Computed values

RbYTe2 (space group P63/mmc, #194) by HSE06 → theoretical band gap 2.1 eV
rocksalt BaSe by PBEsol → theoretical band gap 1.8 eV [lab value: band gap 3.7 eV]
AlVO4 (space group P-1, #2) by r2SCAN → theoretical band gap 3.5 eV
ZrNCl (space group R-3m) by HSE06 → theoretical band gap 2.8 eV [lab value: band gap 2.5 eV]